Calculated properties

| Crystal | Symmetry | Case | Method | Remark | Result | experiment |
|---|---|---|---|---|---|---|
| RuPrSi | Pnma, orthorhombic | - | r²SCAN | 4f levels left out | theoretical band-gap energy 0.00 eV | - |
| N₂H₈PdCl₆ | Fm3̄m, cubic | - | r2SCAN+rVV10 | - | mean N Bader volume 14.4 Å3; mean H Bader volume 2.8 Å3; mean Pd Bader volume 12.5 Å3; mean Cl Bader volume 27.4 Å3 | - |
| orthorhombic NaOH | - | - | r2SCAN+rVV10 | elastically unstable | elastic tensor component C11 96.4 GPa; elastic tensor component C12 11.1 GPa; elastic tensor component C13 27.3 GPa; elastic tensor component C22 39.6 GPa; elastic tensor component C23 12.3 GPa; elastic tensor component C33 98.4 GPa | - |
| Pt₃Co | C2/m, monoclinic | +3.6% biaxial strain parallel to (001), zero out-of-plane strain | HSE12s | - | magnetic moment 0.90 μB per atom | unstrained Co0.25Pt0.75 (Pm-3m): saturation moment per atom = 0.7 μB |
| Zr₈NS₂ | C2/m, monoclinic | - | r²SCAN | - | nearest-neighbour bond length d(Zr–N) 2.28 Å; nearest-neighbour bond length d(Zr–S) 2.63 Å | - |
| chalcopyrite Ga2AsP | I-42d | As vacancy | HSE06 | further charges may be stable | (-2/-3) charge transition level above the VBM 1.94 eV; (-2/-3) charge transition level below the CBM 0.11 eV | - |
| Ti₂Cu₃TlS₅ | P6̄m2, hexagonal | double counting: fixed, bands: pbesol, kelvin: 600 | PBEsol+DMFT at 600 K with a fixed double counting | - | relative DMFT spectral weight of the magnetic ions at the poorer gap edge (taken as 0 for no gap or a gap set by a wide band) 0.00 % | - |
| Au₄PdY₅ | P4/mmm, tetragonal | - | r²SCAN | - | density of states at the Fermi level 0.55 per eV per atom | - |
| NiCaBN | P4/nmm, tetragonal | - | r²SCAN | - | density of states at the Fermi level 0.12 per eV per atom | - |
| double perovskite Ba2MgWO6 | Fm-3m | - | r²SCAN | - | electron effective mass for density of states calculations 3.0 m_e; effective density of states for electrons at T = 300 K 1.3e+20 per cm³; ΔE to next CB 0.73 eV; effective hole mass 2.3 m_e; m*_DOS,h 7.5 m_e; VB effective density of states at 300 K 5.2e+20 per cm³ | - |
| Zr3TiPd2 | P4mm | - | r²SCAN | - | Im ε_inter at ħω = 3 eV 12; Im ε_inter at ħω = 5 eV 9.2 | - |
| PtMgBi₂O₆ | P2₁/c, monoclinic | T/K = 300 | r²SCAN | - | lattice thermal conductivity (k_L) 4.2 W/m·K; isotopically pure lattice thermal conductivity 4.2 W/m·K; lattice thermal conductivity including grain-boundary scattering (100 nm grains) 2.8 W/m·K; lattice thermal diffusivity (D_lat) 1.6 mm²/s; isochoric heat capacity Cv 2.65 MJ/(m³ K); mode-heat-capacity-weighted average anharmonic linewidth as a percentage of frequency 2.9 | - |
| rutile MoO2 | P42/mnm | - | WC | - | magnetic moment 0.62 μB per atom | - |
| Cs2CoS2 | Ibam | - | r²SCAN | - | T_ord (mean field) 404 K; Weiss temperature -387 K; magnon bandwidth W 76 meV; maximum spin wave speed c_max 37 km s⁻¹; lowest spin-wave speed c_min 2.5 km s⁻¹ | - |
| AgAuPd(100) surface | C2, monoclinic | 4.6-Å-thick slab | HSE06 | - | theoretical band-gap energy 0.00 eV | - |
| ordered Co₂Si₀.₅Ge₀.₅ | Pmn2₁, orthorhombic | with the lattice vectors of Ru₄SiGe | TASK | - | magnetic moment 1.01 μB per atom | - |
| TbCsS₂ | P6₃/mmc, hexagonal | electrons | HSE06 | - | largest ratio of power factor to scattering time at 300 K 11 ×10¹⁰ W/(m K² s); largest ratio of power factor to scattering time at 600 K 30 ×10¹⁰ W/(m K² s); largest ratio of power factor to scattering time at 900 K 51 ×10¹⁰ W/(m K² s) | - |
| C21H16FN | P-1 | - | r2SCAN+rVV10 | - | C 2p electron count per atom (filled states) 2.8; occupied C 2p band centre relative to the VBM -5.33 eV; H 1s electron count per atom (filled states) 0.7; occupied H 1s band centre relative to the VBM -6.30 eV; N 2p electron count per atom (filled states) 3.1; occupied N 2p band centre relative to the VBM -6.04 eV | - |
| full-Heusler AuBa₂Sb | - | - | r2SCAN+rVV10 | - | nearest-neighbour bond length d(Ba–Au) 3.55 Å; nearest-neighbour bond length d(Ba–Sb) 3.55 Å | - |
| InAu₂Sb | P4/mmm, tetragonal | - | optB88-vdW | - | lowest optical phonon frequency at Γ (imaginary shown as negative) 20.69 1/cm | - |
| La₂SI₂ | R3̄m, rhombohedral | - | r2SCAN+rVV10 | - | ω_p 1.56 eV; root-mean-square Fermi velocity 3.15 ×10⁵ m/s; figure of merit ρ_0λ 72.4 ×10⁻¹⁶ Ω m²; plasma frequency along the direction where it is lowest 0.14 eV; maximum plasma frequency 1.91 eV; product of bulk resistivity and mean free path (ρ_0λ) along the optimal axis 48.4 ×10⁻¹⁶ Ω m² | - |
| Cu₂Ca₂SbP | P6̄m2, hexagonal | - | r²SCAN | - | D(E_F) with spin-orbit interaction 0.09 per eV per atom | - |
| ZnPt₇Ca₂P₃ | I4̄m2, tetragonal | neutral platinum vacancy (site 1 of 4), periodic cell with 26 atoms | r2SCAN+SOC | - | N(E) within ~0.4 eV of E_F 0.339 states/eV per atom | - |
| CaGeN₂ | P4₁2₁2, tetragonal | - | r²SCAN | - | mean atomic volume 13.5 Å^3/atom | - |